DFT results

crystal  space group  system  observed  method  remark  result
Ti<sub>3</sub>VC<sub>2</sub>  No. 74  -  -  r2SCAN meta-GGA  -  bulk modulus 199 GPa
bilayer with WSi<sub>2</sub>N<sub>4</sub> on top of Mo<sub>x</sub>W<sub>1−x</sub>Te<sub>2</sub> (x = 0.75)  -  -  -  r2SCAN+rVV10  -  binding energy 18.49 meV/Å²; spacing 3.611 Å; interface dipole -0.157 eV
BaAg2SiTe4  I-42m  -  -  r2SCAN+rVV10  -  volume 32 Å³ per atom
MgCl2·10H2O  C2/m  -  -  HSE06 hybrid DFT  -  calculated least direct gap 6.56 eV; calculated band gap with spin-orbit coupling 6.54 eV
YRe4Si2  P42/mnm  Ga substituting for Si, 1 in 8  -  HSE06 hybrid DFT  -  density of states within about 0.4 eV of the Fermi level 0.328 states/eV per atom
KHgScCl<sub>6</sub>  No. 163  -  -  HSE06 hybrid DFT  -  calculated least direct gap 4.12 eV; calculated band gap with spin-orbit coupling 4.08 eV; calculated least direct gap with spin-orbit coupling 4.08 eV
AuY6Te5  C2/m  -  -  r2SCAN+rVV10  -  mean Bader basin volume (Y) 16.9 Å³; mean Bader basin volume (Au) 40.0 Å³; mean Bader basin volume (Te) 41.0 Å³
Y<sub>4</sub>CON<sub>2</sub>  No. 139  -  -  r2SCAN meta-GGA  -  volume 15 Å³ per atom
Ag4RhNi  I422  -  -  AM05  -  density of states within about 0.2 eV of the Fermi level 0.713 states/eV per atom; spin polarisation near the Fermi level -19.83 %; largest spin moment on one atom 0.502 μB
LiMgSeCl  No. 160  -  -  PET-OMAD-S (machine-learned potential)  -  shear modulus (Hill average) 7.87 GPa; Young's modulus (Hill average) 21.71 GPa; elastic constant C11 48.04 GPa; elastic constant C12 26.20 GPa; elastic constant C13 20.31 GPa; elastic constant C33 40.34 GPa
VNiSb  No. 194  -  -  HSE06 hybrid DFT  doubtful: it includes the strain energy of another functional's geometry  energy of formation -0.3 eV per atom
Sc2Fe3Co  R-3m  -  -  r2SCAN meta-GGA  -  mean Bader charge (Sc) 1.43 e; mean Bader charge (Fe) -0.63 e; mean Bader charge (Co) -0.96 e
Ta<sub>4</sub>Ru<sub>2</sub>NiAl<sub>9</sub>  No. 99  biaxial ε<sub>∥</sub> = -3%, (001) plane  -  HSE06 hybrid DFT  -  density of states within about 0.4 eV of the Fermi level 0.467 states/eV per atom; energy relative to the unstrained cell 16.25 meV/atom; mean in-plane stress, positive in tension -5.651 GPa
CdGa<sub>2</sub>Se<sub>4</sub>  No. 111  at the lattice parameters of CdGa<sub>2</sub>S<sub>4</sub>  unstrained CdGa2Se4 (I-4): highest zone-centre phonon = 257 cm⁻¹ (single crystal, room-temperature Raman)  DFT (PBEsol)  without LO-TO splitting  top optical phonon 292 cm⁻¹
a-Al-Hf-O-N (cation ratio Al:Hf = 50:50, N/(N+O) = 0.18)  -  -  -  r2SCAN+rVV10  a learned potential made the glass  electronic dielectric constant 4.08; static dielectric constant 15.2
RbKPdCl4  Pmmm  -  -  HSE06 hybrid DFT  -  calculated band gap 3.2 eV
Sr<sub>3</sub>Ge<sub>3</sub>Si  No. 12  -  -  r2SCAN meta-GGA  -  plasma frequency 2.33 eV; rms Fermi velocity 3.91 ×10⁵ m/s; resistivity times mean free path 40.1 ×10⁻¹⁶ Ω m²; lowest plasma frequency 1.15 eV; highest plasma frequency 3.50 eV; resistivity times mean free path along best axis 19.7 ×10⁻¹⁶ Ω m²
Ta<sub>2</sub>AuAl<sub>3</sub>(21-30) surface  No. 194  -  -  r2SCAN meta-GGA  -  surface energy 2.0 J/m²
RbCu<sub>2</sub>VS<sub>4</sub>  No. 40  r2SCAN-optimized structure  band gap = 1.45 eV (optical measurement)  PBEsol+DMFT at 600 K with a fixed double counting, paramagnetic  -  calculated band gap 0.9 eV
NaSb<sub>3</sub>O<sub>4</sub>Br<sub>2</sub>  No. 38  -  -  r2SCAN meta-GGA  -  electron mass (along b) 0.43 m_e; electron mass (along a) 0.53 m_e; electron mass (along c) 1.3 m_e
CuScOS  P4/nmm  -  -  r2SCAN meta-GGA  -  mean on site force constant (Cu) 55 N/m; mean on site force constant (Sc) 186 N/m; mean on site force constant (O) 220 N/m; mean on site force constant (S) 103 N/m
Fr<sub>2</sub>LiF<sub>3</sub>  No. 12  -  -  r2SCAN meta-GGA  -  mean electron mass 0.39 electron masses
Na<sub>4</sub>WO<sub>5</sub>  No. 2  -  -  r2SCAN meta-GGA  -  cohesive energy with spin-orbit coupling 4.78 eV/atom
Ba<sub>3</sub>In<sub>2</sub>WO<sub>9</sub>  No. 164  -  -  r2SCAN meta-GGA  -  hole mass (in the ab plane) 2.0 m_e